According to PBE0, Rb2NaInF6 in Fm-3m has a computed least direct gap of 8.48 eV, a density of 4.20 g/cm³ and an energy above competing phases of -32 meV/atom.
At the PET-OMAD-S (machine-learned potential) level, VTa3N4 in P-6m2 shows a volume of 10.1 Å³ per atom.
At the LDA level, β-SrCN2 in R-3m (+1.6% biaxial strain in the (0001) plane, other dimensions held) shows a hole mass (harmonic mean over directions) of 0.800 m_e, an energy relative to the unstrained cell of 3.609 meV/atom and a mean in-plane stress, positive in tension of 2.121 GPa.
At the PBE level, hcp Os (P = 6 GPa) shows a resistivity times mean free path, ρλ (in the basal plane) of 6.412 10⁻¹⁶ Ω m² and a resistivity times mean free path, ρλ (along c) of 4.341 10⁻¹⁶ Ω m².
In the lab, ScS (Fm-3m) shows a resistivity of 20 μΩ cm (300 K). According to r2SCAN, rock-salt ScS in Fm-3m has a phonon-limited resistivity at 300 K of 33.1 μΩ cm.
At the r2SCAN level, AuSb9 in R3m shows a formation energy of 0.04 eV per atom.
At the PBE level, CsCl-type ScCu (remark: doubtful: it includes the strain energy of another functional's geometry) shows a formation energy of -0.29 eV per atom.
According to r2SCAN, HfTi2Os3 in P4/mmm has a density of 15.13 g/cm³, an energy above competing phases of 29 meV/atom, a cohesive energy of 7.45 eV/atom and a states at Fermi level of 0.16 per eV per atom.
As measured, VO (Fm-3m) has a volume of 8.74 Å³/atom (diffraction). According to r2SCAN, VO in R-3 has a volume of 10.3 Å³ per atom.
At the HSE06 level, CaGaSiH in P-3m1 shows a computed band gap of 0.67 eV.
At the PET-OMat-S+D3(BJ) (machine-learned potential) level, zinc-blende ZnSe in F-43m (ε_biax = -1% in the (001) plane) shows an energy relative to the unstrained cell of 1.072 meV/atom and a mean in-plane stress, positive in tension of -0.768 GPa.
According to time-dependent LDA, Ba2MgCl6 in Fm-3m has a main peak of electron energy loss by TDDFT of 23.6 eV.